Calculated properties

According to r²SCAN, Zr$_{2}$(PO$_{4}$)$_{3}$ (space group R$\bar{3}$c) has an energy above hull of 61 meV/atom, a cohesive energy of 6.07 eV/atom, a states at Fermi level of 0.48 per eV per atom, an unenhanced Sommerfeld coefficient of 19.4 mJ/(mol K²) and a density of 2.92 g/cm³.
At the r²SCAN, harmonic level, MgSiO$_{3}$ (space group R32) shows a ratio of the lowest phonon gap's upper edge to its lower (1 if there is no gap) by r2SCAN of 1, a zero-point energy by r2SCAN of 93.0 meV per atom and a vibrational entropy at 298 K by r2SCAN of 53.5 J/(mol K). Experiment gives MgSiO3 (enstatite, Pbca) a standard entropy of 66.17 J/(mol K) (298 K).
According to r²SCAN, the palladium chromium tin oxide PdCrSnO$_{6}$ (space group P4$_{2}$nm) has a vibrational entropy (50 K) of 5.4 J/(mol K), a vibrational entropy (100 K) of 27.0 J/(mol K), a vibrational entropy (200 K) of 88.2 J/(mol K), a vibrational entropy (298 K) of 144.9 J/(mol K), a vibrational entropy (600 K) of 276.3 J/(mol K) and a vibrational entropy (1000 K) of 384.3 J/(mol K).
At the a learned potential, harmonic, at constant volume, on a structure that the potential relaxed and DFT didn't level, LaCO (space group C2/m) shows a harmonic heat capacity at 298 K by a learned potential of 61.2 J/(mol K).
According to PBEsol+DMFT, Lu$_{2}$PdAg intermetallic (space group P4/mmm) has an electronic heat capacity coefficient γ of 5.484 mJ/(mol K²).
At the r²SCAN level, the strontium magnesium phosphide SrMg$_{2}$P$_{2}$ (space group P$\bar{3}$m1) shows a vibrational entropy (50 K) of 8.5 J/(mol K), a vibrational entropy (100 K) of 35.5 J/(mol K), a vibrational entropy (200 K) of 92.5 J/(mol K), a vibrational entropy (298 K) of 135.0 J/(mol K), a vibrational entropy (600 K) of 217.5 J/(mol K) and a vibrational entropy (1000 K) of 280.0 J/(mol K).
At the PBEsol+DMFT level, Pd$_{3}$In intermetallic (space group R$\bar{3}$m) shows an electronic heat capacity coefficient γ of 4.848 mJ/(mol K²).
At the r²SCAN+rVV10 level, C3H3F3NNaO3S (space group Pnma) shows an isochoric heat capacity (50 K) of 66 J/(mol K), an isochoric heat capacity (100 K) of 118 J/(mol K), an isochoric heat capacity (200 K) of 177 J/(mol K), an isochoric heat capacity (298 K) of 214 J/(mol K), an isochoric heat capacity (600 K) of 284 J/(mol K) and an isochoric heat capacity (1000 K) of 324 J/(mol K).
At the r²SCAN level, Ni3In with Bi on 3 of 6 In sites (remark: it fails the test of stability) shows a volume change on forming from the elements of -17.3 %, a heat of formation of 0.0684 eV/atom and an energy above competing phases of 0.12 eV/atom.
At the r²SCAN+U level, Tl5Pu3O12 (space group P-62m) shows an energy above hull of 210 meV/atom, a states at Fermi level of 0.05 per eV per atom, an unenhanced Sommerfeld coefficient of 2.2 mJ/(mol K²), a density of 8.78 g/cm³ and a states at Fermi level with spin-orbit coupling of 0.05 per eV per atom.
According to PBEsol+DMFT, a (100) slab of scandium nickel phosphide ScNi$_{2}$P$_{2}$ (space group I4/mmm) (5.6 Å film) has an electronic heat capacity coefficient γ of 7.380 mJ/(mol K²).
According to PET-OMAD-S (machine-learned potential), the strontium bismuth oxide SrBi$_{2}$O$_{6}$ (space group P$\bar{3}$1m) has a lowest optical phonon at the zone centre (negative if imaginary) of 80.84 cm⁻¹, a mean linear thermal expansion coefficient at 300 K of 9.636 10⁻⁶/K, a mean Grüneisen parameter at 300 K of 0.945, a heat capacity at constant pressure at 300 K of 184.50 J/(mol K) and an entropy at 298.15 K of 220.68 J/(mol K).
At the r²SCAN level, Mg$_{2}$Rh$_{3}$Sn intermetallic (space group Cmmm) shows an energy above hull of 40 meV/atom, a cohesive energy of 4.46 eV/atom, a states at Fermi level of 0.26 per eV per atom, an unenhanced Sommerfeld coefficient of 3.60 mJ/(mol K²), a density of 8.60 g/cm³ and a formation energy with spin-orbit coupling of -0.620 eV/atom.
According to PBEsol+DMFT, Fe2CrCSn (space group P4/mmm) (-2% biaxial strain in the (001) plane) has an electronic heat capacity coefficient γ of 68.20 mJ/(mol K²).
At the r²SCAN level, YAlTeO$_{6}$ (space group P$\bar{3}$1c) shows an isochoric heat capacity (50 K) of 16.2 J/(mol K), an isochoric heat capacity (100 K) of 52.2 J/(mol K), an isochoric heat capacity (200 K) of 117.0 J/(mol K), an isochoric heat capacity (298 K) of 158.4 J/(mol K), an isochoric heat capacity (600 K) of 203.4 J/(mol K) and an isochoric heat capacity (1000 K) of 216.0 J/(mol K).
According to r²SCAN, L12 Pd$_{3}$Sn (space group Pm$\bar{3}$m) has a volume at 300 K of 16.24 Å³/atom, a density at 300 K of 11.20 g/cm³, a static bulk modulus of 167 GPa, a bulk modulus at 0 K of 164 GPa, a bulk modulus at 300 K of 156 GPa and a heat capacity at constant pressure at 300 K of 100.8 J/(mol K). As measured, Pd3Sn (Pm-3m) has a volume of 15.61 Å³/atom (diffraction).